Computed values

Task: estimate the r²SCAN with independent particles and HSE06's gap result for Mg₄ScO₄N in #87.
Answer: high-frequency dielectric constant ε_∞ in the independent-particle approximation 3.59, Abbe number V_d 38.0, polarization anisotropy of the absorption onset 0.80 eV, maximum theoretical power conversion efficiency (PCE) of a solar absorber layer 500 nm thick 0.0 % and α at λ = 589 nm 0.00 per μm

Q: What does r²SCAN+rVV10 with independent particles and HSE06's gap give for ZnSiAsP in #24?
A: The high-frequency dielectric constant ε_∞ in the independent-particle approximation is 9.67, the polarization anisotropy of the absorption onset is 0.08 eV, the maximum theoretical power conversion efficiency (PCE) of a solar absorber layer 500 nm thick is 5.6 % and the α at λ = 589 nm is 0.02 per μm.

Q: What does r²SCAN with independent particles and HSE06's gap give for sodalite-type Sr₄Al₆O₁₂Te?
A: The high-frequency dielectric constant ε_∞ in the independent-particle approximation is 2.96, the Abbe number V_d is 21.5, the polarization anisotropy of the absorption onset is 0.00 eV and the α at λ = 589 nm is 0.00 per μm.

Q: What does r²SCAN with independent particles and HSE06's gap give for cubic cadmium peroxide?
A: The high-frequency dielectric constant ε_∞ in the independent-particle approximation is 3.60, the Abbe number V_d is 22.0, the polarization anisotropy of the absorption onset is 0.00 eV, the maximum theoretical power conversion efficiency (PCE) of a solar absorber layer 500 nm thick is 2.5 % and the α at λ = 589 nm is 0.00 per μm.

Q: What does r²SCAN with independent particles and HSE06's gap give for Ca₄Hg₃Zn₄F₁₈ in #2?
A: The high-frequency dielectric constant ε_∞ in the independent-particle approximation is 3.07, the polarization anisotropy of the absorption onset is 1.36 eV, the maximum theoretical power conversion efficiency (PCE) of a solar absorber layer 500 nm thick is 1.4 % and the α at λ = 589 nm is 0.00 per μm.

Q: What does r²SCAN with independent particles and r²SCAN's gap give for B₄N₄Te₃ in #3?
A: The high-frequency dielectric constant ε_∞ in the independent-particle approximation is 9.86 and the polarization anisotropy of the absorption onset is 0.30 eV.

Q: What does an independent-particle absorption spectrum (r²SCAN+D4, shifted to HSE06's gap) give for ditellurium chloride in #63?
A: The high-frequency dielectric constant ε_∞ in the independent-particle approximation is 18.11, the IPA birefringence Δn(0) in the static limit is 1.523, the zero-frequency IPA refractive index n(0) is 4.26 and the calculated offset of the absorption edge above E_g is 0.11 eV.

Task: estimate the an independent-particle absorption spectrum (r²SCAN+D4, shifted to HSE06's gap) result for GaTeCl in #31.
Answer: high-frequency dielectric constant ε_∞ in the independent-particle approximation 5.42, polarization anisotropy of the absorption onset 0.28 eV and calculated offset of the absorption edge above E_g 0.34 eV

Q: What does r²SCAN+rVV10 with independent particles and HSE06's gap give for KBr₂Cl in #10 (gap: HSE06, wavelength: 589, thickness: 500)?
A: The high-frequency dielectric constant ε_∞ in the independent-particle approximation is 4.12.

Q: What does r²SCAN+rVV10 with independent particles and HSE06's gap give for Na₂CuGaP₂ in #59?
A: The high-frequency dielectric constant ε_∞ in the independent-particle approximation is 9.84, the polarization anisotropy of the absorption onset is 1.23 eV, the maximum theoretical power conversion efficiency (PCE) of a solar absorber layer 500 nm thick is 24.8 % and the α at λ = 589 nm is 6.57 per μm.

Task: estimate the r²SCAN with independent particles and optB86b-vdW's gap result for TaI₂Br₂ in #71.
Answer: high-frequency dielectric constant ε_∞ in the independent-particle approximation 7.31

Task: estimate the r²SCAN+rVV10 with independent particles and HSE06's gap result for ScInOCl₂ in #63.
Answer: high-frequency dielectric constant ε_∞ in the independent-particle approximation 4.42, Abbe number V_d 14.0, polarization anisotropy of the absorption onset 0.42 eV, maximum theoretical power conversion efficiency (PCE) of a solar absorber layer 500 nm thick 2.2 % and α at λ = 589 nm 0.00 per μm

Q: What does r²SCAN+rVV10 with independent particles and HSE06's gap give for Tl₃TaS₄ in #217 (gap: HSE06, wavelength: 589, thickness: 500)?
A: The high-frequency dielectric constant ε_∞ in the independent-particle approximation is 6.75.

Task: estimate the r²SCAN with independent particles and HSE06's gap result for ThTe₂Br₂ in #2 (gap: HSE06, wavelength: 589, thickness: 500).
Answer: high-frequency dielectric constant ε_∞ in the independent-particle approximation 6.16

Q: What does r²SCAN with independent particles and HSE06's gap give for SiBr2 in Pnma (gap: HSE06, wavelength: 282, thickness: 500)?
A: The high-frequency dielectric constant ε_∞ in the independent-particle approximation is 3.85.

Task: estimate the an independent-particle absorption spectrum (r²SCAN, shifted to HSE06's gap) result for Li2CaTe2 in P-3m1.
Answer: high-frequency dielectric constant ε_∞ in the independent-particle approximation 5.33, Abbe number V_d 12.1, polarization anisotropy of the absorption onset 0.00 eV and calculated offset of the absorption edge above E_g 0.76 eV

Task: estimate the r²SCAN+rVV10 with independent particles and HSE06's gap result for Sn₆SiO₈ in #216.
Answer: high-frequency dielectric constant ε_∞ in the independent-particle approximation 5.11, polarization anisotropy of the absorption onset 0.00 eV, maximum theoretical power conversion efficiency (PCE) of a solar absorber layer 500 nm thick 8.0 % and α at λ = 589 nm 0.00 per μm

Task: estimate the r²SCAN with independent particles and HSE06's gap result for ThFe4P12 in Im-3 (gap: HSE06, wavelength: 589, thickness: 500).
Answer: high-frequency dielectric constant ε_∞ in the independent-particle approximation 17.48

Q: What does r²SCAN with independent particles and HSE06's gap give for Sr₃Al₂O₅Te in #198?
A: The high-frequency dielectric constant ε_∞ in the independent-particle approximation is 3.51, the Abbe number V_d is 20.1, the polarization anisotropy of the absorption onset is 0.00 eV and the α at λ = 589 nm is 0.00 per μm.

Task: estimate the r²SCAN with independent particles and HSE06's gap result for Ba₂(O₂)F₂ in #12 (gap: HSE06, wavelength: 589, thickness: 500).
Answer: high-frequency dielectric constant ε_∞ in the independent-particle approximation 2.71

Task: estimate the an independent-particle absorption spectrum (r²SCAN, shifted to HSE06's gap) result for LuYS₃ in #62.
Answer: high-frequency dielectric constant ε_∞ in the independent-particle approximation 7.02, IPA birefringence Δn(0) in the static limit 0.033, zero-frequency IPA refractive index n(0) 2.65, polarization anisotropy of the absorption onset 0.53 eV and calculated offset of the absorption edge above E_g 0.63 eV

Task: estimate the r²SCAN+U with independent particles and r²SCAN+U's gap result for CsFeO2 in I-42d (gap: own, wavelength: 589, thickness: 500).
Answer: high-frequency dielectric constant ε_∞ in the independent-particle approximation 3.98

Q: What does r²SCAN with independent particles and HSE06's gap give for K₁₆O₇(O₂) in #71?
A: The high-frequency dielectric constant ε_∞ in the independent-particle approximation is 2.82, the Abbe number V_d is 16.2, the polarization anisotropy of the absorption onset is 0.01 eV, the maximum theoretical power conversion efficiency (PCE) of a solar absorber layer 500 nm thick is 1.1 % and the α at λ = 589 nm is 0.00 per μm.

Task: estimate the r²SCAN+rVV10 with independent particles and HSE06's gap result for Rb₂Hg₃Sn₂F₁₂ in #148.
Answer: high-frequency dielectric constant ε_∞ in the independent-particle approximation 3.24, polarization anisotropy of the absorption onset 0.30 eV, maximum theoretical power conversion efficiency (PCE) of a solar absorber layer 500 nm thick 2.9 % and α at λ = 589 nm 0.00 per μm

Q: What does an independent-particle absorption spectrum (r²SCAN+D4, shifted to HSE06's gap) give for thorium nitride chloride in #129?
A: The high-frequency dielectric constant ε_∞ in the independent-particle approximation is 5.29, the polarization anisotropy of the absorption onset is 0.49 eV and the calculated offset of the absorption edge above E_g is 1.04 eV.

Task: estimate the r²SCAN+D4 with independent particles and r²SCAN+D4's gap result for zirconium nitride chloride in #129.
Answer: high-frequency dielectric constant ε_∞ in the independent-particle approximation 6.05 and polarization anisotropy of the absorption onset 0.92 eV
Experimentally, ZrNCl (R-3m) has an electronic permittivity of 5 (in the basal plane, optical reflectivity).

Q: What does r²SCAN+rVV10 with independent particles and HSE06's gap give for Li2GeSeS2 in Cmc21?
A: The high-frequency dielectric constant ε_∞ in the independent-particle approximation is 4.85, the Abbe number V_d is 15.1, the polarization anisotropy of the absorption onset is 0.28 eV and the α at λ = 589 nm is 0.00 per μm.

Q: What does r²SCAN+rVV10 with independent particles and HSE06's gap give for Y₆NiI₁₀ in #2?
A: The high-frequency dielectric constant ε_∞ in the independent-particle approximation is 7.48 and the maximum theoretical power conversion efficiency (PCE) of a solar absorber layer 500 nm thick is 24.7 %.

Task: estimate the r²SCAN+rVV10 with independent particles and r²SCAN+rVV10's gap result for GaAlSb2 in P3m1.
Answer: high-frequency dielectric constant ε_∞ in the independent-particle approximation 12.38 and polarization anisotropy of the absorption onset 0.39 eV

Q: What does r²SCAN+U with independent particles and HSE06's gap give for o-LuFeO₃ (gap: HSE06, wavelength: 589, thickness: 500)?
A: The high-frequency dielectric constant ε_∞ in the independent-particle approximation is 4.85.

Task: estimate the an independent-particle absorption spectrum (r²SCAN+D4, shifted to HSE06's gap) result for ZnTe₄Cl₄ in #82.
Answer: high-frequency dielectric constant ε_∞ in the independent-particle approximation 6.96, IPA birefringence Δn(0) in the static limit 1.076, zero-frequency IPA refractive index n(0) 2.64 and calculated offset of the absorption edge above E_g 0.64 eV

Q: What does r²SCAN+rVV10 with independent particles and HSE06's gap give for Sn3S2Br2 in C2/m?
A: The high-frequency dielectric constant ε_∞ in the independent-particle approximation is 8.58, the polarization anisotropy of the absorption onset is 0.43 eV, the maximum theoretical power conversion efficiency (PCE) of a solar absorber layer 500 nm thick is 18.4 % and the α at λ = 589 nm is 2.90 per μm.